Calculated properties

monoclinic Cr2N4NbTi in P2/m, #10, up-up-down spin configuration; hybrid DFT (HSE06); calculated band gap 0.00 eV
hexagonal Al9Co3Si in P6_3/mmc, #194; DFT (r2SCAN); electrons per atom (filled shells, Co 3d) 8.1; band centre from the Fermi level (filled shells, Co 3d) -2.30 eV; electrons per atom (filled shells, Al 3p) 2.2; band centre from the Fermi level (filled shells, Al 3p) -4.78 eV; electrons per atom (filled shells, Si 3p) 2.9; band centre from the Fermi level (filled shells, Si 3p) -5.23 eV
trigonal Al2C2TaTi3 in P3m1, #156; DFT (r2SCAN); plasma energy (a) 3.7 eV; plasma energy (c) 2.2 eV
rhombohedral dibismuth tritelluride in R-3m, #166; MACE-MPA-0 (a learned potential that was trained on PBE), at its own relaxed structure and not DFT's; formation energy -0.28 eV/atom [lab value: formation enthalpy = -79.21 kJ/mol (powder, 298 K, EMF of concentration cells)]
Al3GaGeAs2Se in Cm; RS-DDH; calculated band gap 1.77 eV
Ta3MnFe8 in R3m; DFT (r2SCAN); mean Bader basin volume (Ta) 15.2 Å³; mean Bader basin volume (Mn) 12.5 Å³; mean Bader basin volume (Fe) 12.6 Å³
tetragonal AgInMg2Se4 in I-42m, #121; r2SCAN+rVV10; volume 26.8 Å³/atom
orthorhombic Pb5Rh4 in Fmmm, #69; DFT (r2SCAN); resistivity times mean free path along worst axis 35.2 ×10⁻¹⁶ Ω m²
orthorhombic Ba2FeO5Y in Cmc2_1, #36; r2SCAN+U; electrons per atom (filled shells, Ba 5p) 5.9; band centre from the valence band top (filled shells, Ba 5p) -10.52 eV; electrons per atom (filled shells, Y 4d) 1.3; band centre from the valence band top (filled shells, Y 4d) -1.78 eV; electrons per atom (filled shells, Fe 3d) 5.8; band centre from the valence band top (filled shells, Fe 3d) -4.86 eV
trigonal AgIrO6Pt in P-31c, #163; DFT (r2SCAN); mean Bader basin volume (Ag) 15.6 Å³; mean Bader basin volume (Pt) 12.3 Å³; mean Bader basin volume (Ir) 11.0 Å³; mean Bader basin volume (O) 11.6 Å³
NaCo3(HAsO4)2(AsO4) in C2/c; r2SCAN+U; bulk modulus 106 GPa
CH3N3O2Se in P-1, +1.6% biaxial strain in the (010) plane; HSE06+BSE; binding energy of the lowest direct exciton 3.357 eV; energy of the lowest bright exciton 3.061 eV